According to r2SCAN meta-GGA, doubly substituted CoSn3 (Co → Fe at 3 of 8 Co sites, Sn → Zn at 10 of 24 Sn sites) (remark: it fails the test of stability) has a volume change on forming from the elements of 1.94 %, a heat of formation of 0.0563 eV/atom and an energy above competing phases of 0.12 eV/atom.

At the r2SCAN+rVV10 level, Al30.1Hf6.7Sr2.3O60.9 glass (remark: a learned potential made the glass) shows a vibrational entropy at 300 K of 1.82 k_B per atom and a zero-point energy of 84.4 meV/atom.

At the r2SCAN+rVV10 level, cubic Ca4As2Se (Fd-3m, cubic) shows a vibrational entropy (50 K) of 30.1 J/(mol K), a vibrational entropy (100 K) of 88.9 J/(mol K), a vibrational entropy (200 K) of 184.8 J/(mol K), a vibrational entropy (298 K) of 249.2 J/(mol K), a vibrational entropy (600 K) of 368.2 J/(mol K) and a vibrational entropy (1000 K) of 456.4 J/(mol K).

At the r2SCAN meta-GGA level, orthorhombic Ir2CoW (Cmcm, orthorhombic) shows an energy above hull of 25 meV/atom, a cohesive energy of 6.99 eV/atom, a states at Fermi level of 0.49 per eV per atom, an unenhanced Sommerfeld coefficient of 4.64 mJ/(mol K²), a density of 19.03 g/cm³ and a formation energy with spin-orbit coupling of -0.248 eV/atom.

At the a learned potential, harmonic, on a structure that the potential relaxed and DFT didn't level, hexagonal SnHf4C3 (P6_3/mmc, hexagonal) (element: Hf) shows a ratio of the lowest phonon gap's upper edge to its lower (1 if there is no gap) by a learned potential of 1.96, a zero-point energy by a learned potential of 57.1 meV per atom, a vibrational entropy at 298 K by a learned potential of 196.0 J/(mol K), a mean frequency of Hf's vibrations by a learned potential of 154 cm⁻¹ and a root-mean-square displacement of Hf along one axis at 298 K by a learned potential of 0.050 Å.

According to r2SCAN meta-GGA, trigonal Sc2SeO6 (P321, trigonal) has an isochoric heat capacity (50 K) of 13.5 J/(mol K), an isochoric heat capacity (100 K) of 50.4 J/(mol K), an isochoric heat capacity (200 K) of 118.8 J/(mol K), an isochoric heat capacity (298 K) of 160.2 J/(mol K), an isochoric heat capacity (600 K) of 204.3 J/(mol K) and an isochoric heat capacity (1000 K) of 216.9 J/(mol K).

According to r2SCAN meta-GGA, monoclinic Sn6Co3Fe2Mn (P2/m, monoclinic) has an energy above hull of 159 meV/atom, a cohesive energy of 3.81 eV/atom, a states at Fermi level of 0.40 per eV per atom, an unenhanced Sommerfeld coefficient of 11.2 mJ/(mol K²), a density of 8.09 g/cm³ and a formation energy with spin-orbit coupling of 0.045 eV/atom.

At the PBEsol+DMFT level, rhombohedral VSeS (R-3m, rhombohedral) (keeping the TaSeS lattice) shows an electronic heat capacity coefficient γ of 16.938 mJ/(mol K²).

According to r2SCAN meta-GGA, orthorhombic Al5Ag5Sr2 (Amm2, orthorhombic) has an energy above hull of 0.0 meV/atom, a cohesive energy of 3.28 eV/atom, a states at Fermi level of 0.30 per eV per atom, an unenhanced Sommerfeld coefficient of 8.4 mJ/(mol K²) and a density of 5.55 g/cm³.

According to r2SCAN meta-GGA, hexagonal IrZrSi (P-62m, hexagonal) has an energy above hull of 36 meV/atom, a cohesive energy of 6.99 eV/atom, a states at Fermi level of 0.46 per eV per atom, an unenhanced Sommerfeld coefficient of 3.24 mJ/(mol K²), a density of 10.8 g/cm³ and a formation energy with spin-orbit coupling of -1.158 eV/atom.

At the r2SCAN meta-GGA level, tetragonal InBa2O3F (P4/nmm, tetragonal) shows a vibrational entropy (50 K) of 25.2 J/(mol K), a vibrational entropy (100 K) of 75.6 J/(mol K), a vibrational entropy (200 K) of 157.5 J/(mol K), a vibrational entropy (298 K) of 216.3 J/(mol K), a vibrational entropy (600 K) of 329.7 J/(mol K) and a vibrational entropy (1000 K) of 417.2 J/(mol K).

According to PBEsol+DMFT, tetragonal Co2Mg2Si (P4/mbm, tetragonal) has an electronic heat capacity coefficient γ of 14.115 mJ/(mol K²).

At the PBEsol+DMFT level, rhombohedral V2S3 (R-3c, rhombohedral) (at 4 GPa) shows an electronic heat capacity coefficient γ of 5.370 mJ/(mol K²).

At the PBEsol+DMFT level, orthorhombic MoTaV2S8 (Imm2, orthorhombic) shows an electronic heat capacity coefficient γ of 31.26 mJ/(mol K²).

According to r2SCAN meta-GGA, GeSi7 (P-43m) has an isochoric heat capacity (50 K) of 21.6 J/(mol K), an isochoric heat capacity (100 K) of 64.0 J/(mol K), an isochoric heat capacity (200 K) of 129.6 J/(mol K), an isochoric heat capacity (298 K) of 160.8 J/(mol K), an isochoric heat capacity (600 K) of 188.8 J/(mol K) and an isochoric heat capacity (1000 K) of 195.2 J/(mol K).

At the r2SCAN meta-GGA level, Pt2Au (I4/mmm) shows an energy above hull of 51 meV/atom, a cohesive energy of 4.88 eV/atom, a states at Fermi level of 1.19 per eV per atom, an unenhanced Sommerfeld coefficient of 8.43 mJ/(mol K²), a density of 20.32 g/cm³ and a formation energy with spin-orbit coupling of 0.038 eV/atom.

According to r2SCAN meta-GGA, cubic Co4MgTb (F-43m, cubic) has an energy above hull of 24 meV/atom, a states at Fermi level of 1.08 per eV per atom, an unenhanced Sommerfeld coefficient of 15.18 mJ/(mol K²), a density of 8.06 g/cm³ and a net moment without 4f moments of 5.57 μB per formula unit.

At the r2SCAN meta-GGA level, rhombohedral Au2GeSb (R-3m, rhombohedral) shows an energy above hull of 105 meV/atom, a cohesive energy of 3.25 eV/atom, a states at Fermi level of 0.40 per eV per atom, an unenhanced Sommerfeld coefficient of 3.80 mJ/(mol K²), a density of 11.57 g/cm³ and a formation energy with spin-orbit coupling of 0.067 eV/atom.

At the r2SCAN meta-GGA level, L12 Pt3Ti (Pm-3m, cubic) shows an energy above hull of 0.0 meV/atom, a cohesive energy of 6.35 eV/atom, a states at Fermi level of 0.25 per eV per atom, an unenhanced Sommerfeld coefficient of 2.36 mJ/(mol K²), a density of 17.44 g/cm³ and a formation energy with spin-orbit coupling of -0.898 eV/atom.

Experiment gives TbTe (Fm-3m) a formation enthalpy of -340 kJ/mol (powder, 298 K, EMF of concentration cells). According to r2SCAN+rVV10, cubic TbTe (Fm-3m, cubic) (remark: 4f levels left out) has an energy above hull of 33 meV/atom, a states at Fermi level of 0.53 per eV per atom, an unenhanced Sommerfeld coefficient of 2.50 mJ/(mol K²), a density of 8.24 g/cm³ and a formation energy with spin-orbit coupling of -1.560 eV/atom.

According to PBEsol+DMFT, tetragonal CuNb2 (P4/nmm, tetragonal) has an electronic heat capacity coefficient γ of 6.270 mJ/(mol K²).

According to r2SCAN meta-GGA, orthorhombic IrTi4C2 (Cmcm, orthorhombic) has an energy above hull of 68 meV/atom, a cohesive energy of 6.73 eV/atom, a states at Fermi level of 0.35 per eV per atom, an unenhanced Sommerfeld coefficient of 5.81 mJ/(mol K²), a density of 7.49 g/cm³ and a formation energy with spin-orbit coupling of -0.861 eV/atom.

According to r2SCAN meta-GGA, bulk Pd3In7 has a volume change on forming from the elements of -6.39 %, a heat of formation of -447.7 kJ/mol, an energy above competing phases of -41.6 kJ/mol, a Young's modulus of 122.300 GPa, a bulk modulus of 86.8 GPa and a shear modulus of 48.3 GPa.

According to r2SCAN meta-GGA, Ta6AlSn (Pm-3) has an energy above hull of 61 meV/atom, a cohesive energy of 6.93 eV/atom, a states at Fermi level of 1.44 per eV per atom, an unenhanced Sommerfeld coefficient of 27.04 mJ/(mol K²), a density of 14.21 g/cm³ and a formation energy with spin-orbit coupling of -0.114 eV/atom.

At the DFT (PBEsol) level, orthorhombic ordered Sc0.8Al0.2N (Immm, orthorhombic) shows a mean linear thermal expansion coefficient at 300 K of 10.09 10⁻⁶/K, a mean Grüneisen parameter at 300 K of 2.270, a heat capacity at constant pressure at 300 K of 38.16 J/(mol K) and an entropy at 298.15 K of 30.78 J/(mol K).

At the PBEsol+DMFT level, hexagonal Ru3Cr (P6_3/mmc, hexagonal) shows an electronic heat capacity coefficient γ of 12.224 mJ/(mol K²).

As measured, SiO2 (P3221) has a linear thermal expansion coefficient of 14.6 10⁻⁶/K (low quartz, polycrystal, 273 to 683 K), a linear thermal expansion coefficient of 14.3 10⁻⁶/K (α quartz, single crystal, in the basal plane), a linear thermal expansion coefficient of 7.97 10⁻⁶/K (α-quartz, single crystal, along c), a Grüneisen parameter of 0.69 (α-quartz, single crystal, 298 K) and a heat capacity of 43.8 J/(mol K) (α-quartz, single crystal, 298 K). According to r2SCAN meta-GGA, alpha-quartz SiO2 has a lowest optical phonon at the zone centre (negative if imaginary) of 131.9 cm⁻¹, a mean linear thermal expansion coefficient at 300 K of 10.93 10⁻⁶/K, a thermal expansion coefficient across the c axis at 300 K of 12.43 10⁻⁶/K, a thermal expansion coefficient along the c axis at 300 K of 7.919 10⁻⁶/K, a mean Grüneisen parameter at 300 K of 0.640 and a heat capacity at constant pressure at 300 K of 44.37 J/(mol K).

At the r2SCAN meta-GGA level, monoclinic NiMnZr4P2 (Pm, monoclinic) shows an energy above hull of 60 meV/atom, a cohesive energy of 5.62 eV/atom, a states at Fermi level of 0.48 per eV per atom, an unenhanced Sommerfeld coefficient of 9.04 mJ/(mol K²) and a density of 6.53 g/cm³.

According to r2SCAN+rVV10, TaTeS (P21/m) has an energy above hull of 81 meV/atom, a cohesive energy of 5.41 eV/atom, a states at Fermi level of 0.47 per eV per atom, an unenhanced Sommerfeld coefficient of 3.36 mJ/(mol K²), a density of 7.71 g/cm³ and a formation energy with spin-orbit coupling of -0.768 eV/atom.

At the PET-OMat, harmonic, on a structure that the potential relaxed and DFT didn't level, monoclinic ZnAu6Mn (C2/m, monoclinic) shows a ratio of the lowest phonon gap's upper edge to its lower (1 if there is no gap) by a learned potential of 1, a zero-point energy by a learned potential of 17.2 meV per atom and a vibrational entropy at 298 K by a learned potential of 384.8 J/(mol K).

At the r2SCAN meta-GGA level, monoclinic PdNi3TiZrHfAs4 (Pm, monoclinic) shows an energy above hull of 33 meV/atom, a cohesive energy of 5.01 eV/atom, a states at Fermi level of 0.19 per eV per atom, an unenhanced Sommerfeld coefficient of 4.8 mJ/(mol K²), a density of 8.48 g/cm³ and a formation energy with spin-orbit coupling of -0.801 eV/atom.

At the PET-MAD, harmonic, at constant volume, on a structure that the potential relaxed and DFT didn't level, tetragonal AgPd3Ge (P4/nmm, tetragonal) shows a harmonic heat capacity at 298 K by a learned potential of 119.5 J/(mol K).